Simulation summary

SrPt2Cd2 [P4/mmm, No. 123] by r2SCAN => resistivity ρ at 300 K 11.2 uOhm cm
YHBr2 [P63/mmc, No. 194] by r2SCAN+rVV10 => mean atomic volume 22.1 Å³ per atom
HfTaTi2N4 [I-4m2, No. 119] by PBEsol => ΔEf -1.70 eV/atom
Ti2Al [P63/mmc, No. 194] by the RPA on formation and cohesion (on PBEsol's orbitals) => RPA cohesive energy 4.29 eV/atom
Sr5In3 [I4/mcm] by r2SCAN+rVV10 => ρ_calc 4.16 g/cm^3, energy relative to the most stable decomposition products 16 meV atom⁻¹, cohesive energy of the solid 2.65 eV/atom, DOS(EF) 0.73 per eV per atom
LiAg3Cl4 [Pm-3m, No. 221] by PBEsol => mean atomic volume 19.7 Å³ per atom
TiAgZn [P63/mmc] by r2SCAN => mean atomic volume 15.7 Å³ per atom
AlB2-type ZrB2, -0.8% uniaxial strain along [11-20] by PBE => mean atomic volume 10.2 Å³ per atom [observed: unstrained ZrB2 (P6/mmm): volume = 10.18 Å³/atom (diffraction)]
β-SnSe by HSE06 => theoretical VBM–CBM gap 0.43 eV [observed: SnSe (Pnma): band gap = 0.9 eV (approximate)]
NaLiV2O4 [Amm2] by r2SCAN+U => ρ_calc 4.13 g/cm^3
spinel MgIn2Se4, start: r²SCAN by GW (G0W0@r2SCAN) => theoretical VBM–CBM gap 2.08 eV
ordered Zr0.5Ti0.5Si2 [F222, No. 22] by PBE => mean atomic volume 15.6 Å³ per atom
RuRh [R-3m], (11-20) surface, 8.0 Å film by PBEsol => average nearest-neighbour interatomic distance 2.543 Å, extent of the slab's atomic coordinates along the surface normal 6.506 Å, min. internuclear distance 2.505 Å
GaBAs2 [P-4m2, No. 115], -3.6% uniaxial strain along [110] by PBE => mean atomic volume 18.3 Å³ per atom
LaRhH [Cmcm, No. 63] by r2SCAN+rVV10 => ΔEf -0.70 eV/atom
Ca5Ga6As2 [R-3m] by r2SCAN => net magnetization 0.00 μ_B/atom
Na2BaAg2Se3 [P-4m2, No. 115] by r2SCAN+rVV10 => mean atomic volume 24.5 Å³ per atom
CsScO2 [Fd-3m, No. 227], temperature: 300 by PET-OMAD, anharmonic (SCPH), static frequency at 300 K (on a structure that the potential relaxed and DFT didn't) => static ω(Γ) of the lowest optical branch at T = 300 K (SCPH, MLIP) -79 1/cm
Rb2C2O4 [Cmmm, No. 65], start: r²SCAN by GW (G0W0@r2SCAN) => theoretical VBM–CBM gap 6.76 eV
BiF3 [Pnma] by r2SCAN+rVV10 => theoretical VBM–CBM gap 5.71 eV
perovskite KVF3 [Pm-3m, No. 221] by r2SCAN+rVV10 => mean atomic volume 13.9 Å³ per atom [observed: volume = 14.10 Å³/atom (diffraction)]
ordered ZnSe0.25Te0.75 [P-4m2, No. 115] by PBEsol => polycrystalline shear modulus in the Voigt-Reuss-Hill approximation 24.77 GPa, E_Hill 64.38 GPa, c11 92.89 GPa, c12 25.79 GPa, c13 42.87 GPa
ZrPtGe [F-43m] by r2SCAN => electron band mass 1.07 m_0
SrTm2UO7 [Cmcm, No. 63] by r2SCAN (remark: 4f moments left out) => net magnetization 0.00 μ_B/atom